Simulation summary

Al1 Ga2 Ni3 [P-3m1] by r²SCAN → K<sub>0</sub> 177 GPa
rock-salt EuO by r²SCAN, at 300 K with vibrations → average volume per atom 16.3 Å³/atom; vs experiment: volume = 17.01 Å³/atom (diffraction)
PbBi<sub>2</sub>S<sub>4</sub>(001) [Pnma] with a Pt(100) [Fm-3m] overlayer by r²SCAN+rVV10 → smallest cross-interface atomic separation 2.28 angstrom, interface dipole (ID) 0.713 eV
Au1 Bi1 Ca1 [P6<sub>3</sub>mc], in the CaAuSb lattice by GGA-PBEsol → softest optical mode frequency at q = 0 (negative if unstable) 55.00 1/cm
Br4 Ca3 Cd1 Te2 [R3m] by HSE06+D3 → calculated energy gap 2.31 eV
Ga1 In1 O4 Zn1 [P2/m], vacant Ga site complexed with antisite Zn on the Ga sublattice (Va<sub>Ga</sub>–Zn<sub>Ga</sub>), chemically ordered alloy by r²SCAN (remark: Zn_Ga–v_Ga(-4) may not be converged) → (-4/-3) thermodynamic transition level above the valence band edge 1.60 eV
Y3Ni2Rh7 [R-3m] by r²SCAN → single-crystal elastic constant C11 280 GPa, single-crystal elastic constant C12 140 GPa, single-crystal elastic constant C13 116 GPa, single-crystal elastic constant C33 286 GPa, single-crystal elastic constant C44 54.2 GPa, single-crystal elastic constant C14 17.3 GPa
S32 Si15 Zr1 [I-4] by B3LYP → magnetic moment per atom 0.00 μ_B/atom